Calculated properties

RbF·2H2O [I4mm, #107]
functional: r2SCAN+rVV10
volume: 10.9 Å³/atom

B4BaPt4 [I4/m, #87]
functional: r²SCAN
volume: 14.2 Å³/atom

body-centered cubic K
functional: PBE+D3(BJ)
volume: 68.8 Å³/atom
expt.: volume = 72.23 Å³/atom (78 K, diffraction)

BrOY [P4/nmm, #129]
functional: vdW-DF3-opt2
volume: 19.8 Å³/atom

ordered Ga0.25Al0.75Sb [R3m, #160], biaxially strained by -1.5% in the (0001) plane
functional: PET-OMat-S (machine-learned potential)
volume: 29.5 Å³/atom

MoPt [Pmma, #51], biaxially strained by +2.25% in the (010) plane
functional: GGA-PBEsol
volume: 15.4 Å³/atom

O6SrThY2 [P3m1, #156]
functional: r²SCAN
volume: 15.0 Å³/atom

α-PbO2-type SnO2 [Pbcn]
functional: r²SCAN
volume: 11.9 Å³/atom
expt.: SnO2 (P42/mnm): volume = 11.91 Å³/atom (diffraction)

B4SiW4 [Immm, #71], spin-unpolarized
functional: GGA-PBE
volume: 10.7 Å³/atom

blue gold (AuIn2)
functional: LDA
volume: 22.9 Å³/atom
expt.: volume = 22.91 Å³/atom (diffraction)

CdEr4Ni2Sn [I4/mcm, #140]
functional: r²SCAN
volume: 23.1 Å³/atom

orthorhombic GdMnO3
functional: r2SCAN+U
volume: 11.7 Å³/atom
expt.: volume = 11.59 Å³/atom (diffraction)

Li2O2Zn [Cm, #8]
functional: HSE
volume: 9.8 Å³/atom

GaSbZr [Cmcm, #63]
functional: r²SCAN
volume: 21.4 Å³/atom

BiCdCs4P [R3m, #160]
functional: GGA-PBE
volume: 53.4 Å³/atom

rock-salt SSc, biaxially strained by +1% in the (111) plane
functional: PET-MAD-S 1.6 (machine-learned potential)
volume: 17.9 Å³/atom
expt.: unstrained SSc (Fm-3m): volume = 17.23 Å³/atom (diffraction)

hexagonal close-packed Pb
functional: r²SCAN
volume: 30.8 Å³/atom
expt.: volume = 29.31 Å³/atom (diffraction)

AlBN2 [P3m1, #156]
functional: GGA-PBE
volume: 8.4 Å³/atom

Bi2Hf3ReZr3 [Ama2, #40]
functional: r²SCAN
volume: 22.6 Å³/atom

GeRuU [Pnma, #62], spin-unpolarized
functional: r²SCAN
volume: 18.7 Å³/atom

HMn2N [P-3m1, #164]
functional: r²SCAN
volume: 8.5 Å³/atom

H4Li2Mg [P4122, #91]
functional: r²SCAN
volume: 9.8 Å³/atom

cubic NSc
functional: r2SCAN+rVV10
volume: 11.4 Å³/atom
expt.: volume = 11.46 Å³/atom (diffraction)

AlB6V2 [R-3m, #166], spin-unpolarized
functional: r²SCAN
volume: 7.9 Å³/atom

C4Si2Zn [R-3m, #166]
functional: r²SCAN
volume: 19.9 Å³/atom

orthorhombic Mo3O12Sc2
functional: r²SCAN
volume: 18.2 Å³/atom

O2Si [Ama2, #40]
functional: GGA-PBE
volume: 15.7 Å³/atom
expt.: O2Si (P3221): volume = 12.54 Å³/atom (diffraction)

AsNaZn [P4/nmm, #129]
functional: GGA-PBEsol
volume: 20.0 Å³/atom

tetragonal MoO4Sr
functional: r²SCAN
volume: 14.6 Å³/atom
expt.: volume = 14.64 Å³/atom (298 K, diffraction)

cubic O3Re, biaxially strained by -1.2% in the (001) plane
functional: GGA-PBE
volume: 13.2 Å³/atom
expt.: unstrained O3Re (Pm-3m): volume = 13.02 Å³/atom (diffraction)

BeDySi [P63/mmc, #194]
functional: r²SCAN
volume: 17.4 Å³/atom

Os3Pa [Pm-3m, #221]
functional: GGA-PBE
volume: 16.9 Å³/atom